Calculated properties

With HSE06+D3(BJ), we obtain for C2I4O2Pt2 (space group C2/c) (-2.25% biaxial strain parallel to (001), zero out-of-plane strain) a calculated smallest direct gap of 2.615 eV.
Calculations on C20H17ClN2O4 (space group P1) with vdW-DF-cx yield a calculated smallest direct gap of 3.331 eV.
With WC, we obtain for AlN (space group F-43m) a calculated smallest direct gap of 4.157 eV. Experiment gives AlN (F-43m) a smallest direct gap of 5.93 eV (film, spectroscopic ellipsometry).
Calculations on Pt2Hf2S3Se5 (space group P3m1) (uniaxially strained by +2% along [1-100], zero transverse strain) with r2SCAN+D3(BJ) yield a calculated smallest direct gap of 1.174 eV.